composition & method & volume of the unit cell \\
\hline
Pd (fcc, Fm-3m, 4 atoms per cell, 298 K) & experiment & 58.48 Å³, or 14.62 Å³ per atom \\
Ba2Re6S11 (R-3c, hexagonal axes, 114 atoms per cell, diffraction) & experiment & 2330 Å³, or 20.44 Å³ per atom \\
Hf2SnC (P63/mmc, Z = 2) & experiment & 137.3 Å³, or 17.17 Å³ per atom \\
Pd20Te7 (rhombohedral, Pd20Sb7 type, R-3, hexagonal axes, 81 atoms per cell) & experiment & 1346 Å³, or 16.62 Å³ per atom \\
NbB (Cmcm, Z = 4, polycrystal, 295 K, powder X-ray diffraction) & experiment & 90.99 Å³, or 11.37 Å³ per atom \\
NiAsS (P213, 12 atoms per cell, diffraction) & experiment & 184.1 Å³, or 15.34 Å³ per atom \\
Mg3TeP2Pb3O14 (P321, 23 atoms per cell, 296 K, diffraction) & experiment & 319.3 Å³, or 13.88 Å³ per atom \\
LiUN2 (I41/amd, Z = 4, diffraction) & experiment & 212.9 Å³, or 13.31 Å³ per atom \\
EuLuCuSe3 (Cmcm, Z = 4, powder X-ray diffraction) & experiment & 562 Å³, or 23.41 Å³ per atom \\
OsTe2 (Pa-3, Z = 4, experimental value quoted from Dey and Jain 2004) & experiment & 261.8 Å³, or 21.81 Å³ per atom \\
ZrSbRh (MgAgAs type (half-Heusler), F-43m, 12 atoms per cell) & experiment & 245.4 Å³, or 20.45 Å³ per atom \\
Na2WO4 (Fd-3m, 56 atoms per cell, 298 K, diffraction) & experiment & 761 Å³, or 13.59 Å³ per atom \\